Simulation summary

With r2SCAN+DMFT at 600 K with a fixed double counting, paramagnetic, we obtain for Sc6FeTe2 (P-62m) (double counting: fixed, kelvin: 600) a paramagnet's gap by DMFT of 0.0 eV, a mass enhancement by DMFT of 1.09 and an electronic heat capacity coefficient γ by DMFT, per formula unit of 20.7 mJ/(mol K²). In experiments on Sc6FeTe2 (P-62m), the band gap is 0 eV (a metal, no gap) and the Sommerfeld coefficient is 72.99 mJ/(mol K²) (from 1.9 to 3.5 K, from the heat capacity, on a polycrystal).
With PBEsol+DMFT at 600 K with no U on the anions, paramagnetic, we obtain for rutile ruthenium oxide (double counting: following, bands: pbesol, kelvin: 600) a paramagnet's gap by DMFT of 0.0 eV, a mass enhancement by DMFT of 1.20, an electronic heat capacity coefficient γ by DMFT, per formula unit of 5.1 mJ/(mol K²), a paramagnet's largest lasting local moment along one axis by DMFT of 0.20 μB and a largest instantaneous local moment along one axis by DMFT of 1.51 μB. As measured, RuO2 (P42/mnm) has a Sommerfeld coefficient of 5.13 mJ/(mol K²) (from 1.1 to 10 K, from the heat capacity, on a single crystal). As measured, RuO2 (rutile, P42/mnm) has a band gap of 0 eV (metallic, no gap).
With PBEsol+DMFT at 600 K with a fixed double counting, paramagnetic, we obtain for tetragonal dimolybdenum boride a paramagnet's gap by DMFT of 0.0 eV, a mass enhancement by DMFT of 1.10, an electronic heat capacity coefficient γ by DMFT, per formula unit of 5.5 mJ/(mol K²), a largest instantaneous local moment along one axis by DMFT of 1.74 μB and a paramagnet's largest lasting local moment along one axis by DMFT of 0.09 μB. Measurements on it find a band gap of 0 eV (a metal, no gap) and a Sommerfeld coefficient of 8.52 mJ/(mol K²).
Calculations on Sc$_3$NiC$_4$ (Immm, no. 71) with PBEsol+DMFT at 600 K with a fixed double counting, paramagnetic yield a paramagnet's gap by DMFT of 0.0 eV, a mass enhancement by DMFT of 1.08, an electronic heat capacity coefficient γ by DMFT, per formula unit of 5.3 mJ/(mol K²), a largest instantaneous local moment along one axis by DMFT of 1.09 μB and a paramagnet's largest lasting local moment along one axis by DMFT of 0.05 μB. When Sc3NiC4 (Immm) is measured, the band gap is 0 eV (a metal, no gap) and the Sommerfeld coefficient is 7.704 mJ/(mol K²) (specific heat).